Calculated properties

At the r2SCAN level, LiSrP [P63/mmc] shows a zero-frequency permittivity ε(0) used in polaron modelling of 19.7.

According to HSE06, calcium hexafluoroplumbate(IV) [R-3] has a theoretical smallest direct band-gap energy Eg,dir of 5.86 eV and a theoretical Eg (with SOC) of 5.82 eV.

According to r2SCAN, half-Heusler ZrNiSn [F-43m] (temperature: 300) has a max. principal κL (300 K, BTE, r2SCAN) of 17.87 W/m·K, a r2SCAN BTE phonon thermal conductivity κph in the direction of poorest heat conduction at room temperature of 17.87 W/m·K, a ratio of largest to smallest principal lattice thermal conductivity at room temperature from the phonon Boltzmann equation at the r²SCAN level of 1.00, a lattice contribution to the thermal conductivity at room temperature (directional average, single isotope per element, r2SCAN + BTE) of 19.93 W/m·K, an average phonon broadening relative to mode frequency at room temperature from the BTE with the r2SCAN functional of 0.5 % and a Wigner coherence term as a fraction of the total lattice thermal conductivity at room temperature (r2SCAN, Boltzmann transport) of 1 %.

According to r2SCAN, LiSr2CuO4 [I4/mmm] has a net magnetic moment μ of 0.00 Bohr magnetons per atom.

At the HSE06 level, pyrite-type germanium oxide shows a theoretical smallest direct band-gap energy Eg,dir of 3.06 eV. Experimentally, GeO2 (rutile, P42/mnm) has a band gap of 4.68 eV.

At the PBEsol on HSE06 bands+SOC level, cubic boron monoarsenide [F-43m] (uniaxial strain ∥ [111]: +1.5%) shows an orientation-averaged electron mobility at room temperature of 1216 cm²/Vs, an electron mobility along the stress direction at room temperature of 1342 cm²/Vs, a mean electron mobility transverse to the applied stress at room temperature of 1152 cm²/Vs, a hole mobility at room temperature averaged over x, y and z of 3301 cm²/Vs, a μp (∥ stress, 300 K) of 1411 cm²/Vs and a mean hole mobility transverse to the applied stress at room temperature of 4245 cm²/Vs.

According to LDA, LiPdAl2 [Fm-3m] has a lowest ω_opt(Γ) (< 0 if imaginary) of 201.1 cm^-1.

According to r2SCAN+rVV10, from the Fermi surface, CsW4S8 [P-1] has an average plasma frequency of 1.54 eV.

According to PET-OMat-S (machine-learned potential), AgCu2In [P-6m2] has a V/N of 18.4 Å³/atom.

At the PET-OMat-S (machine-learned potential) level, AuCu3-type YIn3 [Pm-3m] (biaxially strained by -3% in the (001) plane) shows a V/N of 24.6 Å³/atom. As measured, unstrained YIn3 (Pm-3m) has a volume of 24.33 Å³/atom (diffraction).

At the Boltzmann equation in PET-MAD, on a structure that the potential relaxed and DFT didn't level, Cs3GaS3 [C2/m] (temperature: 300) shows a ratio of coherences' conductivity κC to total lattice thermal conductivity at room temperature (Boltzmann equation, machine-learned force field) of 18 %, a τ_4ph⁻¹/τ_tot⁻¹ for heat-carrying phonons at room temperature (machine-learned potential, Boltzmann equation) of 9 % and a Λ at κ_cum/κL = 0.5 (MLP-based phonon BTE, 300 K) of 14.3 nm.

At the PBEsol level, ScRhPdPb [F-43m] shows a V/N of 17.4 Å³/atom.

At the PBE level, a (1 1 0)-oriented surface of YAlSi [Cmcm] (14.9 Å slab) shows a vacuum work function of 3.98 eV.

According to PBEsol, BaLaIn2 [Cmmm] has a logarithmically averaged phonon energy ħω_log of 7.5 meV, a clean-limit London penetration depth of 95 nm, a coherence length ξ of the defect-free superconductor of 250 nm, a relative width of the superconducting gap distribution on the Fermi surface of 40 % and a product λ⟨ω²⟩ of EPC constant and mean square phonon frequency of 46 meV².

At the HSE06 level, Sr2ZrSi3O10 [P-1] shows a theoretical smallest direct band-gap energy Eg,dir of 6.16 eV.

According to HSE06, Ra2TiO4 [P21/c] has a theoretical bandgap energy of 5.27 eV.

According to PBEsol, zinc germanium dinitride [R-3m] (remark: doubtful) has a low-frequency dielectric constant of 57.1.

At the PBEsol level, Ga2In2As3P strained by +1.9% shows a formation energy with respect to the binary compounds of 36.4 meV atom⁻¹.

At the r2SCAN+rVV10 level, LiPbF3 [R3c] shows a ρ_calc of 7.58 g cm⁻³, an E_hull (compound itself excluded from the hull) of 5 meV atom⁻¹ and an energy of cohesion of 4.31 eV/atom.

At the rev-vdW-DF2 level, CsCu2S2 [Pnnm] shows a V/N of 22.5 Å³/atom.

At the LDA level, Co7Ge [Im-3m] (compare: mixture) shows a V0 (LDA) of 10.44 Å³/atom, a LDA-calculated formation enthalpy ΔHf at 0 K of 0.045 eV/atom and a LDA max. site moment of 1.60 Bohr magnetons.

At the r2SCAN+rVV10 level, NaBeBO3 [C2/m] shows a net magnetic moment μ of 0.00 Bohr magnetons per atom.

According to r2SCAN, NaLi2AlF6 [I41/acd] has a net magnetic moment μ of 0.00 Bohr magnetons per atom.

According to HSE06, Cd4SnS6 [Cc] has a theoretical bandgap energy of 2.24 eV.